First-principles data

## CsHO (Cmc2$_1$)
r²SCAN results
static dielectric constant: 11.6

## rock-salt SrSe (Fm-3m)
r²SCAN+D3 results
static dielectric constant: 10.2
observed: static permittivity 8.5

## GaPO$_3$Se (P1)
r²SCAN results
static dielectric constant: 5.7

## InGaAlPAs2 (Cm)
r²SCAN results
static dielectric constant: 12.2